TlCa2MnCl8 [P2/m]
functional: r2SCAN+U+rVV10
E$_{form}$: -1.95 eV/atom

tetragonal BaMgPdSn$_2$ [P4/nmm, no. 129]
functional: r2SCAN
NN Pd–Sn separation: 2.73 Å
NN Mg–Sn separation: 2.97 Å
NN Ba–Sn separation: 3.62 Å

orthorhombic Ba$_2$SnS$_4$ [Pna2$_1$, no. 33]
functional: r2SCAN+rVV10 shifted to the HSE06 gap
photon energy hν at the 1 per micron onset of direct absorption: 3.55 eV
calculated absorption onset relative to the band gap: 0.05 eV
photon energy hν at the 10 per micron onset of direct absorption: 3.75 eV
direct-transition absorption coefficient α(589 nm): 0.00 per μm
ideal solar conversion efficiency of a 0.5 micron thick PV cell without phonon-assisted absorption: 1.1 %

hexagonal niobium digermanide (10-10) deposited on orthorhombic barium titanate (010)
functional: r2SCAN+rVV10
shortest interfacial contact distance: 1.89 Å
interfacial dipole energy: 0.18 eV

monoclinic lanthanum disilicate [C2/m, no. 12]
functional: HSE06
volume: 14.7 A^3/atom
observed: La2Si2O7 (P-1): volume 13.17 Å³/atom (diffraction)

sillenite Bi$_{12}$O$_{16}$(PO$_4$)
functional: r2SCAN
stiffness coefficient c$_{11}$: 107 GPa
stiffness coefficient c$_{12}$: 32.2 GPa
stiffness coefficient c$_{44}$: 25.0 GPa

monoclinic CdSnAsP [Cc, no. 9]
functional: HSE06 + spin-orbit coupling
intrinsic conductivity per unit relaxation time (σ/τ) along the best-conducting principal axis at T = 600 K: 0.0021 ×10¹⁸ per Ω m s
intrinsic conductivity per unit relaxation time (σ/τ) along the best-conducting principal axis at T = 900 K: 0.045 ×10¹⁸ per Ω m s
σ$_2$/τ (undoped, 600 K): 0.0018 ×10¹⁸ per Ω m s
σ$_2$/τ (undoped, 900 K): 0.041 ×10¹⁸ per Ω m s
smallest eigenvalue of the σ/τ tensor at zero doping and 600 K: 0.0018 ×10¹⁸ per Ω m s
smallest eigenvalue of the σ/τ tensor at zero doping and 900 K: 0.040 ×10¹⁸ per Ω m s

monoclinic CrV$_2$Te$_4$ [C2/m, no. 12]
functional: r2SCAN + spin-orbit coupling
orbital moment μ$_L$ of V for b-axis magnetisation: -0.023 Bohr magnetons

triclinic BeSc$_6$Br$_{10}$ [P-1, no. 2]
functional: r2SCAN+rVV10
conduction-band effective mass: 1.90 m_e

AlGaN$_2$(000-1) contacted by titanium aluminide
functional: r2SCAN
interfacial energy per unit area (γ$_{int}$): -0.63 J/m^2

monoclinic ScRhCoSi$_2$ [C2, no. 5]
functional: PBEsol
remark: doubtful: it relaxed to a cell whose proportions differ from the given one's by over 8%
electronic DOS in a window of about ±0.4 eV centered on the Fermi energy: 0.517 states/eV per atom
relative energy E$_{rel}$ (reference: I-4m2 ordering): -8.418 meV per atom

orthorhombic Sn$_4$BiSb [Pmmm, no. 47]
functional: r2SCAN+rVV10
shear modulus G: 22.2 GPa
elastic modulus (E): 58.8 GPa
transverse contraction ratio: 0.32
crystal density: 7.83 g/cm³
modulus of hydrostatic compression: 55.7 GPa
elastic anisotropy index Aᵁ: 2.2

ScPuI6 [C2/m]
functional: HSE06
calculated band gap E$_g$: 2.37 eV

Ca2ZnHfS5 [Cmc21]
functional: r2SCAN
c-axis hole effective mass: 0.35 m_e
hole effective mass along the a axis: 0.97 m_e
m$_h$* (∥ b): 1.4 m_e

NiCO3 [R-3c]
functional: revPBE
remark: in its own antiferromagnetic order
net magnetic moment μ: 0.00 μB per atom

Sr3Cu4As4 [P-3m1]
functional: r2SCAN
shear modulus G: 31.9 GPa
elastic modulus (E): 82.6 GPa
transverse contraction ratio: 0.29
crystal density: 5.72 g/cm³
modulus of hydrostatic compression: 65.8 GPa
elastic anisotropy index Aᵁ: 0.46

tetragonal LaPt$_3$Sb [I4mm, no. 107]
functional: r2SCAN
average Bader volume per La atom: 20.8 Å³
average Bader volume per Pt atom: 21.3 Å³
average Bader volume per Sb atom: 20.2 Å³

rhombohedral Bi$_2$AlCrO$_6$ [R3, no. 146]
functional: r2SCAN+U
stiffness coefficient c$_{15}$: -0.7 GPa

tetragonal LaYO$_2$Te [I4mm, no. 107]
functional: r2SCAN shifted to the HSE06 gap
n$_{⊥c}$ (λ = 589 nm): 2.77
n$_c$(589 nm): 2.49

CdI2-type hafnium diselenide
functional: rev-vdW-DF2
volume: 24.8 A^3/atom

tetragonal HfZrPdAg [P4mm, no. 99]
functional: r2SCAN
n(Hf 5d) per atom summed over filled states: 2.9
occupied Hf 5d band centre relative to E$_F$: -1.92 eV
n(Zr 4d) per atom summed over filled states: 3.1
occupied Zr 4d band centre relative to E$_F$: -1.51 eV
n(Pd 4d) per atom summed over filled states: 9.3
occupied Pd 4d band centre relative to E$_F$: -3.33 eV

triclinic C$_{10}$H$_{10}$ClNO$_3$ [P-1, no. 2]
functional: r2SCAN
r2SCAN-calculated gap in the absence of spin-orbit effects: 2.42 eV

tetragonal Pt$_5$GaP [P4/mmm, no. 123]
functional: PBEsol
volume: 14.9 A^3/atom

monoclinic Na$_3$Cd$_2$IrO$_6$ [C2/m, no. 12]
functional: r2SCAN
maximum integrated spin magnetization within an atomic sphere: 0.86 Bohr magnetons

monoclinic Mn$_4$Ti$_3$Ge$_2$O$_{18}$ [C2/m, no. 12]
functional: PBEsol+U, on the structure from r2SCAN+U, of the electrons alone, at long wavelengths
refractive index: 2.688
Δn: 0.475

amorphous Si81Ba19 oxynitride with 77% N
functional: r2SCAN+rVV10
remark: a learned potential made the glass
volumetric mass density: 3.61 g/cm³

trigonal BaMgHg$_2$Al$_2$ [P-3m1, no. 164], cell parameters taken from BaMgAu$_2$Al$_2$
functional: PET-MAD-S 1.6 (machine-learned potential)
frequency of the lowest Γ-point optical mode (negative values denote imaginary frequencies): 48.43 1/cm

orthorhombic La$_3$Mg$_2$Ga [Cmmm, no. 65]
functional: r2SCAN
orbital-resolved DOS at E$_F$ for La 5d (eV⁻¹ per La atom): 1.39
orbital-resolved DOS at E$_F$ for La 4f (eV⁻¹ per La atom): 0.13
orbital-resolved DOS at E$_F$ for Ga 4s (eV⁻¹ per Ga atom): 0.022
orbital-resolved DOS at E$_F$ for Ga 4p (eV⁻¹ per Ga atom): 0.54

ZnAl2Se4 [I-4], Ni on Zn's site
functional: r2SCAN with HSE06 band edges
ZPL position for hole capture by a center of charge -1: 2.14 eV
Franck–Condon relaxation energy on hole trapping by the -1 charge state: 0.23 eV
mean phonon energy of the q → q + 1 hole-capture transition with q = -1: 37 meV
lower-bound estimate of the Huang–Rhys parameter S for hole trapping in charge state -1: 6.1
classical barrier height E$_b$ for nonradiative h⁺ capture at q = -1: 4.02 eV
E$_{em}$ (radiative h⁺ capture, initial charge -1): 1.91 eV

cubic NaAg$_3$ZrSe$_4$ [P-43m, no. 215]
functional: LDA
hole effective mass m$_h$* harmonically averaged over directions: 0.611 m_e

tetragonal ZnIn$_2$SnP$_4$ [I-42m, no. 121], Zr$_{\mathrm{In}}$ defect, at the allowed chemical potentials that minimize its formation energy
functional: r2SCAN with HSE06 band edges
remark: further charges may be stable
charge-state +1 formation energy (E$_F$ at the VB maximum): 1.12 eV
charge-state 0 formation energy (E$_F$ at the VB maximum): 2.24 eV
charge-state -1 formation energy (E$_F$ at the VB maximum): 4.03 eV

orthorhombic Mo$_2$Ru$_3$Ir$_2$Rh [Amm2, no. 38]
functional: optPBE-vdW
volume: 14.5 A^3/atom